Computed values

| crystal | space group | system | functional | result | observed |
|---|---|---|---|---|---|
| CaSb$_{4}$Y$_{3}$ | P2/c | - | r2SCAN+rVV10 | E$_{hull}$ 43 meV/atom; E$_{coh}$ 4.59 eV/atom; electronic density of states at the Fermi level N(E$_{F}$) 0.33 per eV per atom; unrenormalized Sommerfeld coefficient γ$_{0}$ 6.24 mJ/(mol K²); D$_{calc}$ 5.47 g cm⁻³; formation energy with SOC -1.290 eV/atom | - |
| AuMgZn$_{11}$ | C2/m | - | r2SCAN | E$_{hull}$ 52 meV/atom; E$_{coh}$ 1.69 eV/atom; electronic density of states at the Fermi level N(E$_{F}$) 0.28 per eV per atom; unrenormalized Sommerfeld coefficient γ$_{0}$ 8.5 mJ/(mol K²); D$_{calc}$ 7.79 g cm⁻³; formation energy with SOC -0.050 eV/atom | - |
| aluminum orthotantalate (AlTaO4) | Pnc2 | - | r2SCAN | isochoric heat capacity C$_{V}$ at T = 50 K 10.2 J/(mol K); isochoric heat capacity C$_{V}$ at T = 100 K 32.4 J/(mol K); isochoric heat capacity C$_{V}$ at T = 200 K 77.4 J/(mol K); isochoric heat capacity C$_{V}$ at T = 298 K 104.4 J/(mol K); isochoric heat capacity C$_{V}$ at T = 600 K 135.0 J/(mol K); isochoric heat capacity C$_{V}$ at T = 1000 K 144.0 J/(mol K) | AlTaO4 (C2/m): heat capacity = 97.08 J/(mol K) (polycrystal, 273 K, DSC) |
| BiInMg$_{3}$ | Cmcm | - | r2SCAN+rVV10 | E$_{hull}$ 82 meV/atom; E$_{coh}$ 2.27 eV/atom; electronic density of states at the Fermi level N(E$_{F}$) 0.31 per eV per atom; unrenormalized Sommerfeld coefficient γ$_{0}$ 3.65 mJ/(mol K²); D$_{calc}$ 5.48 g cm⁻³; formation energy with SOC -0.129 eV/atom | - |
| Co$_{7}$Mg$_{4}$P$_{6}$ | Im-3m | - | r2SCAN | E$_{hull}$ 69 meV/atom; E$_{coh}$ 4.09 eV/atom; electronic density of states at the Fermi level N(E$_{F}$) 0.32 per eV per atom; unrenormalized Sommerfeld coefficient γ$_{0}$ 13.1 mJ/(mol K²); D$_{calc}$ 5.64 g cm⁻³ | - |
| CoSiTa | Pnma | - | PBEsol+DMFT | Sommerfeld coefficient γ 1.923 mJ/(mol K²) | - |
| Se$_{6}$Ti$_{2}$Zr | C2/m | - | r2SCAN+rVV10 | E$_{hull}$ 26 meV/atom; E$_{coh}$ 4.92 eV/atom; electronic density of states at the Fermi level N(E$_{F}$) 0.07 per eV per atom; unrenormalized Sommerfeld coefficient γ$_{0}$ 1.53 mJ/(mol K²); D$_{calc}$ 5.08 g cm⁻³ | - |
| PtHfIrO6 | No. 31 | - | PET-OMat, harmonic, on a structure that the potential relaxed and DFT didn't | MLIP ratio of the top to the bottom of the first phonon gap (1 if gapless) 1; zero-point energy from a machine-learned potential 70.3 meV/atom; vibrational entropy at 298 K from a machine-learning potential 167.4 J/(mol K) | - |
| AsCa$_{4}$NSe | I4mm | - | r2SCAN | phonon entropy at 50 K 24.5 J/(mol K); phonon entropy at 100 K 78.4 J/(mol K); phonon entropy at 200 K 165.9 J/(mol K); phonon entropy at 298 K 226.8 J/(mol K); phonon entropy at 600 K 343.0 J/(mol K); phonon entropy at 1000 K 430.5 J/(mol K) | - |
| AlLa$_{3}$O | Pm-3m | - | PET-OMAD-S (machine-learned potential) | orientation-averaged linear thermal expansion coefficient α$_{L}$(300 K) 16.24 10⁻⁶/K; mode-averaged Grüneisen parameter at T = 300 K 1.945; isobaric heat capacity at 300 K 121.95 J/(mol K); absolute entropy at 298.15 K 223.75 J/(mol K) | - |
| BGa$_{3}$P$_{4}$ | Cm | - | PBEsol | orientation-averaged linear thermal expansion coefficient α$_{L}$(300 K) 4.274 10⁻⁶/K; mode-averaged Grüneisen parameter at T = 300 K 0.637; isobaric heat capacity at 300 K 165.68 J/(mol K); absolute entropy at 298.15 K 183.04 J/(mol K) | - |
| Ti2V3Rh | R-3m | on the lattice of Hf2V3Rh | PBEsol+DMFT | Sommerfeld coefficient γ 10.794 mJ/(mol K²) | - |
| BaS$_{3}$Te | Pnma | - | r2SCAN+rVV10 | isochoric heat capacity C$_{V}$ at T = 50 K 49.0 J/(mol K); isochoric heat capacity C$_{V}$ at T = 100 K 83.0 J/(mol K); isochoric heat capacity C$_{V}$ at T = 200 K 108.5 J/(mol K); isochoric heat capacity C$_{V}$ at T = 298 K 116.5 J/(mol K); isochoric heat capacity C$_{V}$ at T = 600 K 122.5 J/(mol K); isochoric heat capacity C$_{V}$ at T = 1000 K 124.0 J/(mol K) | - |
| V5Ge3 | P63/mcm | - | r2SCAN | isochoric heat capacity C$_{V}$ at T = 50 K 31.2 J/(mol K); isochoric heat capacity C$_{V}$ at T = 100 K 97.6 J/(mol K); isochoric heat capacity C$_{V}$ at T = 200 K 160.8 J/(mol K); isochoric heat capacity C$_{V}$ at T = 298 K 180.8 J/(mol K); isochoric heat capacity C$_{V}$ at T = 600 K 194.4 J/(mol K); isochoric heat capacity C$_{V}$ at T = 1000 K 197.6 J/(mol K) | - |
| Al$_{6}$Ge$_{2}$Pt | P-62m | - | r2SCAN | E$_{hull}$ 98 meV/atom; E$_{coh}$ 4.13 eV/atom; electronic density of states at the Fermi level N(E$_{F}$) 0.30 per eV per atom; unrenormalized Sommerfeld coefficient γ$_{0}$ 6.48 mJ/(mol K²); D$_{calc}$ 5.53 g cm⁻³; formation energy with SOC -0.238 eV/atom | - |
| VGe2 | Fddd | - | r2SCAN | E$_{hull}$ 132 meV/atom; E$_{coh}$ 4.24 eV/atom; electronic density of states at the Fermi level N(E$_{F}$) 0.44 per eV per atom; unrenormalized Sommerfeld coefficient γ$_{0}$ 3.15 mJ/(mol K²); D$_{calc}$ 6.91 g cm⁻³ | - |